Computed values

According to DFT-r2SCAN, WO3 in Pm-3m has a V/N of 13.7 Å³ per atom. Experimentally, WO3 (P21/c) has a volume of 13.22 Å³/atom (diffraction).